Calculated properties

With r2SCAN+rVV10, we obtain for GeRuSe (Pmn2<sub>1</sub>) a bulk elastic modulus of 144 GPa.
In the lab, BeO (P63mc) shows a C33 of 494 GPa (bromellite, 298 K), a C44 of 153 GPa (bromellite, 298 K) and a C66 of 167 GPa (from X-ray data). Calculations on wurtzite BeO (P6<sub>3</sub>mc) with B3LYP yield a C<sub>33</sub> of 494 GPa, a C<sub>44</sub> of 151 GPa and a C<sub>66</sub> of 171 GPa.
With r²SCAN, we obtain for the (010) BaCa(BO<sub>3</sub>)F surface (Cm) (top layer O, then CaF) a displacement of surface oxygen atoms away from the middle of the slab of -0.30 Å.
With r²SCAN, we obtain for Zr6ZnGa5 (Immm) a CIE L* of 75, an a* coordinate in CIELAB color space of 1, a color parameter b* of 3 and a colour coordinate C* (CIELAB) of 3.
Calculations on Fe<sub>2</sub>Ge (Pnma) with r²SCAN yield a V<sub>zz</sub>(Ge) of -7.88 ×10²¹ V/m², an EFG asymmetry parameter η at the Ge site of 0.20, a magnitude of the Ge quadrupole coupling constant of 37.3 MHz and a maximum germanium nuclear quadrupole resonance (NQR) frequency of 6.20 MHz.
Calculations on YRhSb (Pnma) with r²SCAN yield a magnitude of the Sb quadrupole coupling constant of 104 MHz and a maximum antimony nuclear quadrupole resonance (NQR) frequency of 31.0 MHz.
With r²SCAN, we obtain for Ge<sub>3</sub>(PO<sub>4</sub>)F<sub>3</sub> (R3) (remark: signs depend on the cell's orientation) a NLO coefficient d33 of -0.72 pm/V, a NLO coefficient d11 of -0.56 pm/V, a NLO coefficient d31 of 0.30 pm/V and a NLO coefficient d22 of -0.01 pm/V.
With r2SCAN+rVV10, we obtain for K<sub>2</sub>MnTe<sub>2</sub> (Ibam) an energy separation to the next valence band of the same spin of 0.01 eV.
With r2SCAN and PBEsol+U, we obtain for Sr<sub>2</sub>MnHfS<sub>5</sub> (Cmc2<sub>1</sub>) a high-frequency dielectric constant of 6.47, an ionic permittivity of 15.9, a n of 2.54, a double refraction of 0.258, an electronic zero-frequency reflectivity R(0) of 0.190 and an α<sub>e</sub> of 32.3 Å³ per formula unit.
Calculations on Sr3BiRhO6 (R-3c) with r²SCAN yield a bulk elastic modulus of 113 GPa.
Calculations on NiCuP<sub>2</sub> (P-3m1) with PBEsol yield a lowest ω<sub>opt</sub>(Γ) (< 0 if imaginary) of 89.10 1/cm.
With r2SCAN with HSE06 band edges, we obtain for the point defect V<sub>Y</sub> in hexagonal delafossite YCuO<sub>2</sub> (remark: further charges may be stable) a ZPL (e⁻ capture at q = -2) of 2.35 eV, a d<sub>FC</sub> (electron capture, initial charge state -2) of 0.56 eV, a mean phonon energy ħω for electron capture at q = -2 of 60 meV, a lower limit of the Huang-Rhys parameter for electron capture at q = -2 of 9.3, a classical NMP barrier (e⁻ capture, initial charge state -2) of 1.42 eV and a peak emission energy E<sub>em</sub> for electron capture at charge -2 (if radiative) of 1.79 eV.
Calculations on Pa<sub>2</sub>Se<sub>4</sub>Br (Ima2) with r2SCAN+rVV10 yield a Pa–Se nearest-neighbor distance of 2.77 Å and a Pa–Br nearest-neighbor distance of 2.94 Å.
With r²SCAN, we obtain for V<sub>6</sub>MnGa (Amm2) a vanadium 3d density of states at the Fermi energy per eV per vanadium atom of 0.90, a manganese 3d density of states at the Fermi energy per eV per manganese atom of 0.68, a gallium 4s density of states at the Fermi energy per eV per gallium atom of 0.027 and a gallium 4p density of states at the Fermi energy per eV per gallium atom of 0.29.
With r2SCAN+rVV10, we obtain for C<sub>20</sub>H<sub>20</sub>MnN<sub>6</sub>O<sub>10</sub> (P-1) a volume per atom of 9.4 Å3/atom.
Experiment gives SrSiO3 (Pm-3m) a bulk modulus of 211 GPa (diamond-anvil cell P-V data). Experiment gives SrSiO3 (monoclinic, C2/c) a density of 3.65 g/cm³. Calculations on delta′-SrSiO<sub>3</sub> (P2<sub>1</sub>/c) with r²SCAN yield a modulus of elasticity in shear of 45.1 GPa, a Young's modulus E of 115 GPa, a Poisson's ratio of 0.28, a density of 3.98 g/cc, a bulk modulus (K) of 85.4 GPa and a universal elastic anisotropy (A<sub>U</sub>) of 0.25.
Calculations on Nd<sub>3</sub>AgSiS<sub>7</sub> (P6<sub>3</sub>) with r²SCAN (remark: 4f levels left out) yield a formation energy relative to the convex hull of 0.0 meV/atom and a density of 4.95 g/cc.
Calculations on MgNi<sub>4</sub>O<sub>8</sub> (R-3m) (gap: HSE06, wavelength: 496, thickness: 200) with an independent-particle absorption spectrum (r2SCAN+U, shifted to HSE06's gap) yield a calculated optical absorption edge minus bandgap of 0.57 eV, an index of refraction at 496 nm of 3.07 and an optical birefringence at 496 nm of 0.635.
Calculations on C<sub>13</sub>H<sub>6</sub>CrO<sub>5</sub> (P-1) with r2SCAN+SOC yield a spin splitting of the valence band of 0.00 meV, a k-linear spin-splitting coefficient of the valence band of 0.00 eV Å, a spin-splitting energy ΔE (CB) of 0.00 meV and a conduction band spin splitting parameter α<sub>c</sub> of 0.00 eV Å.
With r²SCAN, we obtain for Na4BeAlSi4O12Cl (I-4) a frequency of the strongest IR mode of 974 1/cm, an absolute infrared intensity of the most intense band of 4101 km/mol, a total integrated IR intensity of 13588 km/mol and a highest polar longitudinal optical phonon frequency of 1135 1/cm.
Calculations on Fe<sub>3</sub>Co<sub>4</sub> (R3) with r²SCAN yield a volume per atom of 11.2 Å3/atom.
With r²SCAN, we obtain for La2MnPd3Ge4 (P-4m2) a volume per atom of 19.6 Å3/atom.
Calculations on HfNiPt (P4/nmm) with r²SCAN yield an unscreened free-carrier plasma energy ħω_p of 3.88 eV, a lowest of the three principal unscreened plasma energies of 3.10 eV, an energy of the lowest plasmon mode of 14.66 eV, a solar absorptance of an opaque sample of 38 %, a VLT (10 nm film) of 14 % and an energy width ΔE of the hyperbolic window of 0.00 eV.
As measured, TiGe (orthorhombic, Pmm2) has a density of 5.86 g/cm³. Calculations on TiGe (Immm) with r²SCAN yield a density of 5.641 g/cc, a ⟨d<sub>NN</sub>⟩ of 2.578 Å, a cell parameter a of 4.076 Å, a b-axis length of 5.847 Å, a lattice constant c of 11.91 Å and a Ti-site bond length averaged over the 4 nearest neighbours of 2.646 Å.
With r²SCAN, we obtain for ScMo<sub>2</sub>AlC<sub>2</sub> (P6<sub>3</sub>/mmc) a volume-normalized absorption cross section of a small nanosphere in water (400–700 nm) of 11 μm²/μm³ and a volume-normalized absorption cross section of a small nanosphere in water (700–1350 nm) of 5.9 μm²/μm³.
With r²SCAN, we obtain for MnRhIr<sub>3</sub> (Cm) a bulk elastic modulus of 279 GPa.
With PBEsol, we obtain for In<sub>4</sub>PN<sub>2</sub>Sb (Pm) a formation enthalpy of 0.09 eV/atom.
Calculations on LaRhTeO6 (P-31c) with r²SCAN yield a volume per atom of 13.7 Å3/atom.
Calculations on the AuSn<sub>4</sub>(001)/trigonal Pr<sub>2</sub>O<sub>3</sub>(0001) interface with r2SCAN+rVV10 with HSE06 band edges (remark: this method failed a lab check: a barrier's change between two metals on one substrate; 4f levels left out) yield a Schottky barrier height for electrons of 2.43 eV and a Schottky barrier height for holes of 2.76 eV.
Calculations on NiAs-type ScTe (P63/mmc) with HSE06 yield a volume per atom of 25.3 Å3/atom.
Calculations on LiNiO<sub>2</sub> (C2/m) with r2SCAN+U yield a root-mean-square displacement of Li along one axis at 0 K of 0.087 Å, a root-mean-square displacement of Ni along one axis at 0 K of 0.035 Å and a root-mean-square displacement of O along one axis at 0 K of 0.053 Å.
When CrN (Fm-3m) is measured, the formation enthalpy is -117 kJ/mol, or -0.608 eV/atom (298 K, Kubaschewski thermochemical tables). Calculations on rock-salt CrN (Fm-3m) with r²SCAN yield a formation enthalpy of -0.86 eV/atom.